## YScIn2N4 [#119]
PET-OMat-S (machine-learned potential) results
lowest zone-center optical phonon frequency (negative if imaginary): 128.7 cm^-1

## half-Heusler NbRuSb
DFT-r2SCAN results
lowest zone-center optical phonon frequency (negative if imaginary): 187.3 cm^-1

## ZnHgSe2 [#156]
Stillinger-Weber (force field) results
lowest zone-center optical phonon frequency (negative if imaginary): 56.38 cm^-1

## GeSi3 [P3m1], -0.8% biaxial strain in the (0001) plane
DFT-PBEsol results
lowest zone-center optical phonon frequency (negative if imaginary): 79.34 cm^-1
average κL at 300 K: 57.79 W m-1 K-1
in-plane (⊥ c) lattice thermal conductivity at 300 K: 66.14 W m-1 K-1
directionally averaged lattice thermal conductivity at 300 K without isotope scattering: 65.10 W m-1 K-1
lab value: Si0.75Ge0.25 (alloy, amorphous): thermal conductivity 0.76 W/(m K) (film, differential 3-omega), thermal conductivity 0.76 W/(m K) (298 K, cross-plane, sputtered film)

## magnesium antimonide (Mg3Sb2) [#164]
DFT-PBEsol results
lowest zone-center optical phonon frequency (negative if imaginary): 75.15 cm^-1
average κL at 300 K: 1.655 W m-1 K-1
in-plane (⊥ c) lattice thermal conductivity at 300 K: 1.648 W m-1 K-1
c-axis κ_lat at 300 K: 1.671 W m-1 K-1
directionally averaged lattice thermal conductivity at 300 K without isotope scattering: 1.663 W m-1 K-1
lab value: thermal conductivity 1.4 W/(m K) (300 K, lattice part, undoped p-type, approximate), thermal conductivity 1.55 W/(m K) (single crystal, in the basal plane, steady state below 300 K)

## zinc-blende InP [F-43m], +1% uniaxial strain along [111]
GFN1-xTB (tight binding) results
lowest zone-center optical phonon frequency (negative if imaginary): 328.8 cm^-1

## Ti2VC2N [#107]
PET-OMat-S (machine-learned potential) results
lowest zone-center optical phonon frequency (negative if imaginary): 227.0 cm^-1

## zinc-blende aluminum phosphide, ε_biax = +1.6% in the (110) plane, all other strains zero
DFT (LDA) results
lowest zone-center optical phonon frequency (negative if imaginary): 424.9 cm^-1

## TiCu [#51]
DFT-PBEsol results
lowest zone-center optical phonon frequency (negative if imaginary): 102.3 cm^-1

## AgCuIn3 [#156]
SevenNet-l3i5 (machine-learned potential) results
lowest zone-center optical phonon frequency (negative if imaginary): 44.81 cm^-1

## calcium magnesium nitride (CaMg2N2) [#164]
DFT-PBEsol results
lowest zone-center optical phonon frequency (negative if imaginary): 184.4 cm^-1
average κL at 300 K: 13.39 W m-1 K-1
in-plane (⊥ c) lattice thermal conductivity at 300 K: 14.28 W m-1 K-1
c-axis κ_lat at 300 K: 11.60 W m-1 K-1
directionally averaged lattice thermal conductivity at 300 K without isotope scattering: 13.72 W m-1 K-1

## TaReMoP3 [#174]
PET-OMAD-S (machine-learned potential) results
lowest zone-center optical phonon frequency (negative if imaginary): 136.4 cm^-1

## alpha-Ti [P63/mmc], -2.4% biaxial strain in the (0001) plane
SevenNet-l3i5 (machine-learned potential) results
lowest zone-center optical phonon frequency (negative if imaginary): 85.38 cm^-1

## HfZrTi2N4 [#119]
DFT-r2SCAN results
lowest zone-center optical phonon frequency (negative if imaginary): 121.3 cm^-1

## zinc aluminate spinel, uniaxial strain ε = +0.8% along [001]
DFT-PBEsol results
lowest zone-center optical phonon frequency (negative if imaginary): 186.4 cm^-1
average κL at 300 K: 27.67 W m-1 K-1
in-plane (⊥ c) lattice thermal conductivity at 300 K: 27.80 W m-1 K-1
c-axis κ_lat at 300 K: 27.39 W m-1 K-1
directionally averaged lattice thermal conductivity at 300 K without isotope scattering: 28.40 W m-1 K-1
lab value: unstrained ZnAl2O4 (Fd-3m): thermal conductivity 27.3 W/(m K) (ceramic, 97.0% dense, xenon flash)

## antifluorite Rb2S [Fm-3m]
DFT-PBEsol results
lowest zone-center optical phonon frequency (negative if imaginary): 82.34 cm^-1
average κL at 300 K: 2.499 W m-1 K-1
directionally averaged lattice thermal conductivity at 300 K without isotope scattering: 2.513 W m-1 K-1

## AgCuTi2 [#156]
DFT-PBEsol results
lowest zone-center optical phonon frequency (negative if imaginary): 75.10 cm^-1

## TiSiC2 [#115], same cell size and shape as GeSiC2
DFT-PBEsol results
lowest zone-center optical phonon frequency (negative if imaginary): 255.5 cm^-1

## Na2LuAgI6 [Fm-3m]
PET-OMAD-S+D3(BJ) (machine-learned potential) results
lowest zone-center optical phonon frequency (negative if imaginary): -55.61 cm^-1

## zirconium diselenide (ZrSe2) [#225]
SevenNet-l3i5 (machine-learned potential) results
lowest zone-center optical phonon frequency (negative if imaginary): 115.2 cm^-1

## Ti3Ru2Al [#123]
DFT-PBEsol results
lowest zone-center optical phonon frequency (negative if imaginary): 121.7 cm^-1
ab-plane electron-phonon resistivity at 300 K: 51.19 uOhm cm
c-axis resistivity due to electron-phonon scattering at 300 K: 59.97 uOhm cm
dimensionless electron–phonon coupling λel-ph: 0.496
electron mean free path (EMFP) at 300 K: 4.694 nm

## TiCoCu2 [#99]
PET-OMat-S (machine-learned potential) results
lowest zone-center optical phonon frequency (negative if imaginary): 151.9 cm^-1

## Ti2CO [#166]
DFT-r2SCAN results
lowest zone-center optical phonon frequency (negative if imaginary): 236.4 cm^-1

## TiWCuAl [F-43m]
DFT-r2SCAN results
lowest zone-center optical phonon frequency (negative if imaginary): 164.9 cm^-1
dimensionless electron–phonon coupling λel-ph: 0.277
electron mean free path (EMFP) at 300 K: 3.692 nm